Simulation summary

## Cu₂GeSSe₂ (Cmc2₁), +1.2% biaxial strain parallel to (010)
DFT (PBEsol) results
V/N: 20.3 Å^3/atom

## Ba2Cu4Te4O11Cl4 (P-1)
DFT (r2SCAN) results
V/N: 17.8 Å^3/atom

## CoCuK₂F₆ (P4/mmm)
r2SCAN+U results
V/N: 13.2 Å^3/atom

## CsCl-type cobalt monoaluminide
DFT (PBEsol) results
V/N: 11.2 Å^3/atom

## Ti2CuGe (P4/mmm)
DFT (PBEsol) results
V/N: 14.3 Å^3/atom

## NiW₃B₃ (Cmcm)
DFT (r2SCAN) results
V/N: 10.3 Å^3/atom

## Sc4Zn (C2/m)
DFT (PBEsol) results
V/N: 21.6 Å^3/atom

## AgPtMg₂ (Fm3̄m)
r2SCAN+rVV10 results
V/N: 16.4 Å^3/atom

## hexagonal GaInO₃ (P6₃/mmc)
SCAN results
V/N: 11.5 Å^3/atom
expt.: volume 11.42 Å³/atom (diffraction)

## ULi₄O₅ (I4/m)
DFT (r2SCAN) results
V/N: 9.9 Å^3/atom

## AlPtSc (P6₃/mmc)
DFT (r2SCAN) results
V/N: 17.1 Å^3/atom

## Pt₂IrMg (Cmmm)
DFT (r2SCAN) results
V/N: 14.9 Å^3/atom